Calculated properties

Within a hybrid's calculation of manganese's light (HSE06 ΔSCF on r2SCAN+U's structure, scaled to measurement), BaCaAlO3Cl [P4/nmm] (ion: Mn2+, site: Ca) is found to have a Mn²⁺ emission energy of 1.546 eV.